In experiments on FeAs (Pnma), the volume is 13.82 Å³/atom (diffraction). At the r2SCAN level, MnP-type FeAs shows a cell volume per atom of 14.0 Å3/atom.